DFT results

Within MACE-MPA-0 (machine-learned potential), B$_{2}$PSb in R3m, #160 (uniaxial [0001] strain of -3%) is found to have a mean atomic volume of 15.0 A^3/atom.
Within PET-OMat-S+D3(BJ) (machine-learned potential), cubic BAs in F-43m is found to have a mean atomic volume of 13.6 A^3/atom. Measurements on it find a volume of 13.63 Å³/atom (diffraction).
Within DFT-r2SCAN, cesium bismuthide in Fm$\bar{3}$m, #225 is found to have a mean atomic volume of 51.8 A^3/atom.
CdHgTe$_{2}$ in R3m, #160 was studied in DFT-PBE, where its mean atomic volume equals 36.6 A^3/atom.
Within r²SCAN+rVV10, Si$_{2}$H$_{5}$O(OH) in P2$_{1}$, #4 is found to have a mean atomic volume of 11.1 A^3/atom.
CeIr$_{3}$B$_{2}$ in P6/mmm, #191 was studied in DFT-r2SCAN, where its mean atomic volume equals 13.6 A^3/atom. In the lab, it shows a volume of 13.48 Å³/atom (diffraction).
Ga2IBr in Cm was studied in r²SCAN+D4, where its mean atomic volume equals 34.6 A^3/atom.
EuNi$_{2}$Pt$_{3}$H$_{3}$ in P6mm, #183 was studied in DFT-r2SCAN, where its mean atomic volume equals 12.2 A^3/atom.
Within DFT-HSE06, CdSbS$_{2}$Cl in Pnma, #62 is found to have a mean atomic volume of 24.1 A^3/atom. As measured, it has a volume of 23.80 Å³/atom (293 K, diffraction).
KHClF in Ima2, #46 was studied in DFT-r2SCAN, where its mean atomic volume equals 19.4 A^3/atom.
RhSeCl in P6$_{3}$mc, #186 was studied in r²SCAN+rVV10, where its mean atomic volume equals 20.6 A^3/atom.
Within MACE-MPA-0 (machine-learned potential), Cu3Au-type HfRh$_{3}$ (-3.6% (001) biaxial strain) is found to have a mean atomic volume of 14.9 A^3/atom. In experiments on unstrained HfRh3 (Pm-3m), the volume is 14.96 Å³/atom (diffraction).